{"compound": "La5C2Cl9", "space_group": "No. 2", "method": "r2SCAN meta-GGA", "elastic constant C11 [GPa]": 80.8, "elastic constant C12 [GPa]": 32.2, "elastic constant C13 [GPa]": 20.8, "elastic constant C22 [GPa]": 78.2, "elastic constant C23 [GPa]": 19.1, "elastic constant C33 [GPa]": 55.1}
{"compound": "YAgO2", "space_group": "P63/mmc", "system": "at 8 GPa", "method": "DFT-LDA", "calculated minimum direct band gap [eV]": 2.893}
{"compound": "Cs4TlCe3Se8", "space_group": "R-3m", "method": "r2SCAN+rVV10", "mean atomic volume [Å^3/atom]": 34.3}
{"compound": "Au(111) (Fm-3m)/TeO3(0001) (R-3c)", "method": "r2SCAN+rVV10", "minimum distance across the interface d_min [Å]": 2.22, "interface dipole (ID) [eV]": -3.01}
{"compound": "ErFeO3", "space_group": "Pnma", "method": "PBE+D3", "a-axis lattice constant [Å]": 5.609, "unit-cell edge length b [Å]": 7.551, "unit-cell edge length c [Å]": 5.206, "experimental value": "a = 5.252, b = 5.576, c = 7.579 Å (orthorhombic distorted perovskite, Pbnm setting, diffraction, on the paper's own axes)"}
{"compound": "weissbergite (TlSbS2)", "space_group": "P-1", "system": "on the r2SCAN+rVV10 structure", "method": "PBE0", "calculated electronic band gap [eV]": 2.51, "experimental value": "band gap 1.67 eV (direct)"}
{"compound": "barium lanthanum gold telluride (BaLaAuTe3)", "space_group": "No. 63", "method": "r2SCAN+SOC", "remark": "The undoped crystal's own electrons and holes change the coefficient by 10 μV/K or more up to 10¹⁸ per cm³ at 900 K, and the second set's often at heavier doping and lower temperature too. Those values hang on the gap, and on giving electrons and holes the same relaxation time. r2SCAN usually makes a gap too narrow. HSE06 gives these bands a gap of 1.17 eV", "σ/τ (undoped, 600 K) [×10¹⁸ per Ω m s]": 0.00028, "σ/τ (undoped, 900 K) [×10¹⁸ per Ω m s]": 0.012}
{"compound": "HgPbSrO2Cl2", "space_group": "No. 8", "method": "r2SCAN meta-GGA", "formation energy from the elements [eV per atom]": -1.76}
{"compound": "niobium ruthenium silicide (Nb2Ru3Si2)", "space_group": "No. 160", "system": "electron carriers", "method": "r2SCAN+SOC", "remark": "The undoped crystal's own electrons and holes change the coefficient by 10 μV/K or more up to 10¹⁸ per cm³ at 300 K, up to 10¹⁹ at 600 K and up to 10²⁰ at 900 K, and the second set's often at heavier doping and lower temperature too. Those values hang on the gap, and on giving electrons and holes the same relaxation time. HSE06 gives these bands a gap of 0.65 eV", "(PF/τ)_max (300 K) [×10¹⁰ W/(m K² s)]": 7.2, "(PF/τ)_max (600 K) [×10¹⁰ W/(m K² s)]": 19, "(PF/τ)_max (900 K) [×10¹⁰ W/(m K² s)]": 31}
{"compound": "intermetallic Nd2Cu2Cd", "space_group": "No. 127", "method": "r2SCAN meta-GGA", "interband contribution to ε2 at 0.5 eV": 79, "interband contribution to ε2 at 0.75 eV": 54, "interband contribution to ε2 at 1 eV": 37, "interband contribution to ε2 at 1.25 eV": 25, "interband contribution to ε2 at 1.5 eV": 19, "interband contribution to ε2 at 2 eV": 12}
{"compound": "PbVO3Cl", "space_group": "Pnma", "method": "DFT (PBEsol)", "calculated smallest direct gap [eV]": 2.16, "experimental value": "band gap 2.25 eV (powder, diffuse reflectance)"}
{"compound": "InAuTeSe", "space_group": "No. 1", "method": "r2SCAN meta-GGA", "conduction-band effective mass [m₀]": 0.40}
{"compound": "intermetallic Ti8Nb2Ir", "space_group": "No. 12", "method": "r2SCAN meta-GGA", "d(log moment)/d(log volume)": 5.62}
{"compound": "Y0.9Sc0.1VO4", "space_group": "No. 88", "system": "configurationally random alloy", "method": "r2SCAN meta-GGA", "average Y–O nearest-neighbor distance [Å]": 2.36, "average Sc–O nearest-neighbor distance [Å]": 2.27}
{"compound": "intermetallic Ca2CuAl7", "space_group": "No. 115", "method": "r2SCAN meta-GGA", "ρλ product along the least favorable axis [×10⁻¹⁶ Ω m²]": 110}
{"compound": "intermetallic MnCo3Zn", "space_group": "No. 63", "method": "r2SCAN meta-GGA", "Js [T]": 1.61, "spin polarization ratio at the Fermi level [%]": -47}
{"compound": "vanadium boride (V3B4)", "space_group": "No. 71", "system": "(010) facet, 6.0 Å thin film", "method": "r2SCAN meta-GGA", "mean nearest-neighbour distance [Å]": 1.922, "extent of the slab's atomic coordinates along the surface normal [Å]": 4.632, "separation of the closest pair of atoms [Å]": 1.704}
{"compound": "chalcopyrite AlCuS2", "space_group": "No. 122", "method": "HSE06 hybrid DFT", "net spin moment [μB/atom]": 0.00}
{"compound": "yttrium silver fluoride (Y2AgF7)", "space_group": "No. 166", "method": "r2SCAN meta-GGA", "rms atomic displacement of silver per Cartesian direction at 298 K [Å]": 0.124, "rms atomic displacement of yttrium per Cartesian direction at 298 K [Å]": 0.081, "rms atomic displacement of fluorine per Cartesian direction at 298 K [Å]": 0.126}
{"compound": "zirconium tantalum vanadium germanide (Zr2TaVGe2)", "space_group": "No. 71", "method": "MACE-MPA-0 (machine-learned potential)", "mean atomic volume [Å^3/atom]": 17.9}
{"compound": "intermetallic Hf5ScRu4Ga2", "space_group": "No. 139", "method": "r2SCAN+SOC", "average DOS within approximately ±0.4 eV of the Fermi level [states/eV per atom]": 0.455, "enthalpy of mixing ΔH_mix from the P4/mmm end members Sc3Ru2Ga and Hf3Ru2Ga [meV per atom]": -17.08}
{"compound": "C15H18N2O5", "space_group": "No. 2", "method": "r2SCAN+rVV10", "conduction-band effective mass [m₀]": 13.00}
{"compound": "Si2Te", "space_group": "No. 63", "method": "HSE06 hybrid DFT", "calculated electronic band gap [eV]": 0.00}
{"compound": "niobium aluminum carbide (Nb3AlC2)", "space_group": "No. 194", "method": "r2SCAN meta-GGA", "density [g cm⁻³]": 6.79, "signed distance to the hull of all other phases (positive above) [meV per atom]": 1, "cohesive energy per atom [eV per atom]": 6.98, "density of states at the Fermi level [per eV per atom]": 0.24}